Simulation summary

La2Mg3Al [R-3m]; r2SCAN; energy above hull: 14 meV/atom; cohesive energy: 3.01 eV/atom; states at Fermi level: 0.66 per eV per atom; unenhanced Sommerfeld coefficient: 9.30 mJ/(mol K²); density: 3.95 g/cm³
intermetallic Ca2Pt3AgAl4 [P-4m2, #115]; r2SCAN; energy above hull: 35 meV/atom; cohesive energy: 4.75 eV/atom; states at Fermi level: 0.52 per eV per atom; unenhanced Sommerfeld coefficient: 12.2 mJ/(mol K²); density: 7.67 g/cm³; formation energy with spin-orbit coupling: -0.893 eV/atom
calcium copper gold germanide Ca2CuAu4Ge3 [P-4m2, #115]; r2SCAN; energy above hull: 54 meV/atom; cohesive energy: 3.78 eV/atom; states at Fermi level: 0.33 per eV per atom; unenhanced Sommerfeld coefficient: 7.9 mJ/(mol K²); density: 9.52 g/cm³; formation energy with spin-orbit coupling: -0.463 eV/atom
MoP2 [Cmc21], at 9 GPa; PBEsol+DMFT; electronic heat capacity coefficient γ: 1.362 mJ/(mol K²)
silver bismuth selenide AgBi5Se8 [F-43m, #216]; r²SCAN+rVV10; vibrational entropy (50 K): 151 J/(mol K); vibrational entropy (100 K): 323 J/(mol K); vibrational entropy (200 K): 542 J/(mol K); vibrational entropy (298 K): 676 J/(mol K); vibrational entropy (600 K): 917 J/(mol K); vibrational entropy (1000 K): 1095 J/(mol K)
Nd3Si2O8Cl [Pnma, #62]; r2SCAN; vibrational entropy (50 K): 20 J/(mol K); vibrational entropy (100 K): 73 J/(mol K); vibrational entropy (200 K): 185 J/(mol K); vibrational entropy (298 K): 277 J/(mol K); vibrational entropy (600 K): 480 J/(mol K); vibrational entropy (1000 K): 647 J/(mol K)
nickel monoaluminide (NiAl) [P2_13, #198]; PBEsol+DMFT; electronic heat capacity coefficient γ: 1.778 mJ/(mol K²)
intermetallic Zn2In2Ga [P4/mbm, #127]; r2SCAN; energy above hull: 113 meV/atom; cohesive energy: 2.01 eV/atom; states at Fermi level: 0.39 per eV per atom; unenhanced Sommerfeld coefficient: 4.55 mJ/(mol K²); density: 7.06 g/cm³
WMo3S4Se2Te2 [P3m1, #156]; PBEsol+DMFT; electronic heat capacity coefficient γ: 1.15 mJ/(mol K²)
intermetallic Y6Mg23Co [Fm-3m, #225]; r2SCAN; energy above hull: 0.0 meV/atom; cohesive energy: 2.38 eV/atom; states at Fermi level: 0.61 per eV per atom; unenhanced Sommerfeld coefficient: 42.9 mJ/(mol K²); density: 2.62 g/cm³
lanthanum cobalt boride LaCo2B2 [I4/mmm, #139], double counting: fixed, bands: r2scan, kelvin: 600; r²SCAN+DMFT at 600 K with a fixed double counting; magnetic ions' share of the states at the poorer edge of the gap by DMFT, taken as 0 if there is no gap or a wide band sets it: 0.00 %; electronic heat capacity coefficient by DMFT: 5 mJ/(mol K²)
La2SbS [P-3m1]; r²SCAN+rVV10; energy above hull: 45 meV/atom; cohesive energy: 5.53 eV/atom; states at Fermi level: 0.42 per eV per atom; unenhanced Sommerfeld coefficient: 4.00 mJ/(mol K²); density: 6.02 g/cm³; formation energy with spin-orbit coupling: -1.951 eV/atom
intermetallic Hf2TiNi2 [Immm, #71]; r2SCAN; energy above hull: 73 meV/atom; cohesive energy: 5.67 eV/atom; states at Fermi level: 0.97 per eV per atom; unenhanced Sommerfeld coefficient: 11.40 mJ/(mol K²); density: 10.57 g/cm³; formation energy with spin-orbit coupling: -0.333 eV/atom
Ti3NiS6 [R-3], +1.5% uniaxial strain along [1-100]; PBEsol+DMFT; electronic heat capacity coefficient γ: 13.12 mJ/(mol K²) [observed: unstrained Ni0.3333TiS2 (alloy): Sommerfeld coefficient = 10 mJ/(mol K²)]
Zn2SiO4 [R-3]; r2SCAN; isochoric heat capacity (50 K): 21.0 J/(mol K); isochoric heat capacity (100 K): 53.9 J/(mol K); isochoric heat capacity (200 K): 96.6 J/(mol K); isochoric heat capacity (298 K): 122.5 J/(mol K); isochoric heat capacity (600 K): 156.1 J/(mol K); isochoric heat capacity (1000 K): 167.3 J/(mol K) [observed: heat capacity = 29.118 cal/(mol K) (willemite, 298 K)]
intermetallic Co3NiRh4 [I4/mmm, #139]; r2SCAN; energy above hull: 36 meV/atom; cohesive energy: 5.06 eV/atom; states at Fermi level: 0.86 per eV per atom; unenhanced Sommerfeld coefficient: 16.24 mJ/(mol K²); density: 10.61 g/cm³
gallium arsenide (GaAs) [P6_3/mmc, #194]; PBEsol; entropy at 298.15 K: 84.34 J/(mol K) [observed: GaAs (zincblende, F-43m): standard entropy = 63 J/(mol K) (298 K)]
calcium orthostannate (Ca2SnO4) [Pbam, #55]; r2SCAN; isochoric heat capacity (50 K): 14.0 J/(mol K); isochoric heat capacity (100 K): 51.1 J/(mol K); isochoric heat capacity (200 K): 110.6 J/(mol K); isochoric heat capacity (298 K): 138.6 J/(mol K); isochoric heat capacity (600 K): 164.5 J/(mol K); isochoric heat capacity (1000 K): 170.8 J/(mol K)
Ta5VCN5 [P3m1, #156]; PBEsol+DMFT; electronic heat capacity coefficient γ: 6.78 mJ/(mol K²)
YScSe3 [R3]; r²SCAN+rVV10; isochoric heat capacity (50 K): 40.5 J/(mol K); isochoric heat capacity (100 K): 84.5 J/(mol K); isochoric heat capacity (200 K): 112.0 J/(mol K); isochoric heat capacity (298 K): 118.5 J/(mol K); isochoric heat capacity (600 K): 123.0 J/(mol K); isochoric heat capacity (1000 K): 124.0 J/(mol K)
europium iridium silicide EuIr2Si2 [I4/mmm, #139]; r2SCAN; energy above hull: 0.0 meV/atom; cohesive energy: 6.21 eV/atom; states at Fermi level: 0.51 per eV per atom; unenhanced Sommerfeld coefficient: 6.05 mJ/(mol K²); density: 11.52 g/cm³; formation energy with spin-orbit coupling: -1.042 eV/atom [observed: Sommerfeld coefficient = 33 mJ/(mol K²) (at low temperatures, from the heat capacity, on a single crystal)]
alpha-gadolinium (Gd); r²SCAN, harmonic, at constant volume; harmonic heat capacity at 298 K by r2SCAN: 24.6 J/(mol K) [observed: heat capacity = 37.1 J/(mol K) (298 K)]
barium palladium phosphide BaPdP [P2_13, #198]; r2SCAN; energy above hull: 0.0 meV/atom; cohesive energy: 4.28 eV/atom; states at Fermi level: 0.31 per eV per atom; unenhanced Sommerfeld coefficient: 2.16 mJ/(mol K²); density: 6.35 g/cm³
Sr2GaN [Pnma]; r²SCAN+rVV10; energy above hull: 37 meV/atom; cohesive energy: 3.61 eV/atom; states at Fermi level: 0.36 per eV per atom; unenhanced Sommerfeld coefficient: 3.40 mJ/(mol K²); density: 4.45 g/cm³